Calculated properties

Task: estimate the GFN1-xTB (tight binding) result for WNbSSe3 (P3m1, No. 156) (pressurized to 8 GPa).
Answer: density of states within about 0.2 eV of the Fermi level 0.791 states/eV per atom

Task: estimate the r²SCAN result for SnAlTi4 (C2/m, No. 12).
Answer: density of states within about 0.2 eV of the Fermi level 0.622 states/eV per atom, Drude plasma energy (mean over directions) 3.415 eV and resistivity times mean free path, ρλ (mean over directions) 17.41 10⁻¹⁶ Ω m²

Task: estimate the DFT-LDA result for CoIrV (P63/mmc, No. 194) (biaxially strained by -1.5% in the (0001) plane).
Answer: density of states within about 0.2 eV of the Fermi level 0.724 states/eV per atom, energy relative to the unstrained cell 12.86 meV/atom and mean in-plane stress, positive in tension -11.19 GPa

Q: What does mBEEF give for YCo (Cmcm) (-3% uniaxial strain along [100], other dimensions held)?
A: The density of states within about 0.2 eV of the Fermi level is 0.849 states/eV per atom, the mean Fermi velocity is 1.945 10⁵ m/s, the energy relative to the unstrained cell is 6.912 meV/atom and the uniaxial stress, positive in tension is -3.435 GPa.

Task: estimate the BEEF-vdW result for VSnS4 (P2/m, No. 10) (remark: doubtful: it relaxed to a cell whose proportions differ from the given one's by over 8%).
Answer: density of states within about 0.2 eV of the Fermi level 0.474 states/eV per atom, spin polarisation near the Fermi level 81.12 % and largest spin moment on one atom 0.962 μB

Task: estimate the r2SCAN+SOC result for Nb3VC2N2 (P4/mmm, No. 123).
Answer: density of states within about 0.2 eV of the Fermi level 0.510 states/eV per atom

Task: estimate the vdW-DF2 result for As2Te5 (C2/m, No. 12).
Answer: density of states within about 0.2 eV of the Fermi level 0.101 states/eV per atom

Task: estimate the LDA+U result for Ba2TiRuO6 (P4/mmm).
Answer: density of states within about 0.2 eV of the Fermi level 0.411 states/eV per atom

Task: estimate the DFT-LDA result for TiTaSi2 (Pmn21, No. 31).
Answer: density of states within about 0.2 eV of the Fermi level 0.518 states/eV per atom

Q: What does WC give for GaRuSc (Cmcm, No. 63)?
A: The density of states within about 0.2 eV of the Fermi level is 0.356 states/eV per atom.

Task: estimate the LDA (VWN) result for Nb8Tl (Fmmm).
Answer: density of states within about 0.2 eV of the Fermi level 0.982 states/eV per atom

Task: estimate the HSE result for Sc2Te (I4/mmm, No. 139) (biaxially strained by +3% in the (001) plane).
Answer: density of states within about 0.2 eV of the Fermi level 0.857 states/eV per atom, energy relative to the unstrained cell 16.80 meV/atom and mean in-plane stress, positive in tension 3.581 GPa

Q: What does DFT-LDA give for AuPd3 (I4/mmm, No. 139) (pressurized to 8 GPa)?
A: The density of states within about 0.2 eV of the Fermi level is 1.492 states/eV per atom and the mean Fermi velocity is 2.622 10⁵ m/s.

Q: What does r²SCAN give for Cu3BiTe4 (I-42m)?
A: The density of states within about 0.2 eV of the Fermi level is 0.552 states/eV per atom.

Task: estimate the DFT-LDA result for Rh2ScCa (P4/mmm, No. 123) (in the CaYRh2 lattice) (remark: doubtful).
Answer: density of states within about 0.2 eV of the Fermi level 0.436 states/eV per atom and mean Fermi velocity 5.619 10⁵ m/s

Task: estimate the HISS result for a Cu4Au4Ge(001) slab (I4/mmm, No. 139) (7.5 Å thick) (remark: doubtful).
Answer: density of states within about 0.2 eV of the Fermi level 0.196 states/eV per atom

Q: What does DFT-LDA give for Mo2TaSe2Te4 (P3m1, No. 156)?
A: The density of states within about 0.2 eV of the Fermi level is 0.390 states/eV per atom.

Task: estimate the r2SCAN+rVV10 result for LuCo4Au (F-43m) (remark: doubtful).
Answer: density of states within about 0.2 eV of the Fermi level 0.924 states/eV per atom

Q: What does r²SCAN give for Al5N2Sb3 (Cm) (on the lattice of Ga5N2Sb3)?
A: The density of states within about 0.2 eV of the Fermi level is 0.099 states/eV per atom.

Q: What does GGA-PBEsol give for Ba2MnO4 (I4/mmm) (remark: not the ground state)?
A: The density of states within about 0.2 eV of the Fermi level is 0.166 states/eV per atom, the spin polarisation near the Fermi level is 99.79 % and the largest spin moment on one atom is 2.476 μB.

Q: What does HISS give for BiIn (I4/m, No. 87)?
A: The density of states within about 0.2 eV of the Fermi level is 0.434 states/eV per atom.

Task: estimate the r²SCAN result for a FeCaBa2O6(110) slab (Fm-3m, No. 225) (11.5 Å thick).
Answer: density of states within about 0.2 eV of the Fermi level 0.327 states/eV per atom, spin polarisation near the Fermi level -99.71 % and largest spin moment on one atom 2.479 μB

Task: estimate the HSE result for Pt5V3 (Amm2, No. 38).
Answer: density of states within about 0.2 eV of the Fermi level 0.633 states/eV per atom

Q: What does GGA-PBEsol give for L21 AlCo2Ta?
A: The density of states within about 0.2 eV of the Fermi level is 0.435 states/eV per atom, the mean Fermi velocity is 2.940 10⁵ m/s, the spin polarisation near the Fermi level is 16.11 % and the largest spin moment on one atom is 0.992 μB.
In experiments on AlCo2Ta (Fm-3m), the ordered moment is 0.75 μB (for Co).

Task: estimate the HSEsol result for AlNb5 (Cmmm, No. 65).
Answer: density of states within about 0.2 eV of the Fermi level 0.718 states/eV per atom

Q: What does HSE give for B19 PtTi?
A: The density of states within about 0.2 eV of the Fermi level is 0.660 states/eV per atom and the mean Fermi velocity is 4.505 10⁵ m/s.

Task: estimate the GGA-PBEsol result for W5Ta2 (I4/mmm, No. 139).
Answer: density of states within about 0.2 eV of the Fermi level 0.421 states/eV per atom

Task: estimate the DFT-LDA result for Mo4W5Ta (P4/mmm, No. 123) (biaxially strained by +3% in the (001) plane) (remark: doubtful).
Answer: density of states within about 0.2 eV of the Fermi level 0.547 states/eV per atom

Q: What does r²SCAN give for Co2Pt2Cu3 (I4mm) (remark: doubtful)?
A: The density of states within about 0.2 eV of the Fermi level is 0.535 states/eV per atom and the spin polarisation near the Fermi level is -42.82 %.

Q: What does r²SCAN give for CuAu3 (I4/mmm, No. 139)?
A: The density of states within about 0.2 eV of the Fermi level is 0.269 states/eV per atom and the mean Fermi velocity is 11.95 10⁵ m/s.

Q: What does BEEF-vdW give for an Au4SrBa(100) slab (Immm, No. 71) (7.1 Å thick)?
A: The density of states within about 0.2 eV of the Fermi level is 0.315 states/eV per atom.

Task: estimate the HSE12s result for RhSmP (I41md, No. 109).
Answer: density of states within about 0.2 eV of the Fermi level 0.436 states/eV per atom, spin polarisation near the Fermi level 7.70 % and largest spin moment on one atom 5.071 μB